DFT results

Formula, Space group, Case, Functional, Remark, Result, experiment
Fr2RaP2O6, No. 166, -, DFT-r2SCAN, -, volume 20.3 Å³/atom, -
Rb4BaPu3O12, No. 148, -, r2SCAN+U, -, energy above hull 30 meV/atom; density 6.76 g/cm³, -
Sr2WO5, No. 15, -, DFT-r2SCAN, -, distance to the next valence band 0.03 eV, -
Pb2SnS3, No. 44, -, r2SCAN+rVV10, -, electron density of states mass 0.24 m_e; effective density of conduction states at 300 K 2.9e+18 per cm³; distance to the next conduction band 1.30 eV; hole mass 0.13 m_e; hole density of states mass 0.19 m_e; effective density of valence states at 300 K 2.1e+18 per cm³, -
Dy3CrO6, R-3, -, DFT-HSE06, -, "highest vibration at Γ, without the longitudinal shift, in HSE06 644 cm⁻¹; strength of the strongest infrared line in HSE06 1660 km/mol per formula unit; strength per volume of all the infrared lines in HSE06 58.01 km/mol per Å³; share of the strongest infrared line in the strength of all, in HSE06 21 %", -
CsInF4·2H2O, No. 15, -, DFT-r2SCAN, -, hole mass (at 17° from the normal to the bc plane) 4.5 m_e; hole mass (along b) 15 m_e; hole mass (at 17° from c) 28 m_e, -
K2AgAl3F12, No. 166, -, DFT-r2SCAN, -, electron effective mass 0.66 m_e, -
NbCr2/CdS(000-1), -, -, DFT-r2SCAN, -, interface energy 0.20 J/m², -
Sr2GeSe4, No. 40, "Se vacancy, 8c lattice site at (0.06, 0.28, 0.14) in reduced coordinates", r2SCAN+rVV10 with HSE06 band edges, further charges may be stable, zero phonon line (electron capture at charge +1) 1.83 eV; relaxation energy (electron capture at charge +1) 0.78 eV; mean phonon energy (electron capture at charge +1) 23 meV; lower bound on the Huang Rhys factor (electron capture at charge +1) 34.0; classical barrier to nonradiative capture (electron capture at charge +1) 0.35 eV; emission peak if radiative (electron capture at charge +1) 1.05 eV, -
Sc2SbAsO6, R3m, -0.8% biaxial strain in the (10-10) plane, DFT-r2SCAN, -, "energy relative to the unstrained cell 0.773 meV/atom; mean in-plane stress, positive in tension -1.051 GPa", -
K4BeP2, No. 166, -, r2SCAN+rVV10, -, energy above hull 0.0 meV/atom; cohesive energy 2.61 eV/atom; density 1.71 g/cm³, -
CaCuO2, No. 65, -, DFT-r2SCAN, without LO-TO splitting, highest zone-center phonon 580 cm-1, "CaCuO2 (infinite-layer, P4/mmm): highest zone-centre phonon 573 cm⁻¹ (film, 300 K, infrared reflectivity)"
triclinic bismuth niobate, -, "N replacing O, crystallographic site 2i, (x, y, z) = (0.42, 0.45, 0.23)", r2SCAN with HSE06 band edges, -, transition level above valence band (+3/+2) 0.67 eV; transition level below conduction band (+3/+2) 3.18 eV, -
LiGaW2O8, P2/c, holes, r2SCAN + SOC, "The holes are so heavy that they may hop rather than move in bands, which the calculation assumes", Seebeck coefficient at 600 K (doping 1e+18 per cm³) 843 μV/K; Seebeck coefficient at 600 K (doping 1e+19 per cm³) 645 μV/K; Seebeck coefficient at 600 K (doping 1e+20 per cm³) 447 μV/K; Seebeck coefficient at 600 K (doping 1e+21 per cm³) 248 μV/K, -
Cs2CuO3, Cmcm, -, DFT-r2SCAN, -, largest atomic moment 0.63 μB; magnetisation 0.00 T; lead of parallel spins over the best other order -42 meV per magnetic atom, -
Mg2Sn2Bi, No. 11, -, r2SCAN+rVV10, -, colour CIELAB (L*) 92; colour CIELAB (a*) -2; colour CIELAB (b*) 17; colour CIELAB (C*) 18, -